Calculated properties

formula	symmetry	case	theory	result	experimental value
hexagonal Ti	P6/mmm	ε_biax = -0.5% in the (0001) plane	r2SCAN meta-GGA	volume 16.9 Å³ per atom	unstrained Ti (P63/mmc): volume 17.66 Å³/atom (diffraction)
orthorhombic HfPI	Pmmn	-	r2SCAN+D4	density 6.30 g/cm³; energy above competing phases 89 meV/atom	-
orthorhombic OsS₂	Pnnm	temperature: 300, grain: 50	Boltzmann equation in PET-MAD, on a structure that the potential relaxed and DFT didn't	mean lattice thermal conductivity at 300 K by the Boltzmann equation in a learned potential 31.10 W/(m K); lattice thermal conductivity in its best direction at 300 K by the Boltzmann equation in a learned potential 39.00 W/(m K); lattice thermal conductivity in its worst direction at 300 K by the Boltzmann equation in a learned potential 24.14 W/(m K); ratio of the best direction's lattice thermal conductivity to the worst's at 300 K by the Boltzmann equation in a learned potential 1.62; mean lattice thermal conductivity with one isotope of each element at 300 K by the Boltzmann equation in a learned potential 31.89 W/(m K); mean width of the phonons, as a share of their frequency, at 300 K by the Boltzmann equation in a learned potential 0.5 %	-
tetragonal Ni₂LaB₂C	I4/mmm	-	DFT (PBE)	volume 11.8 Å³ per atom	-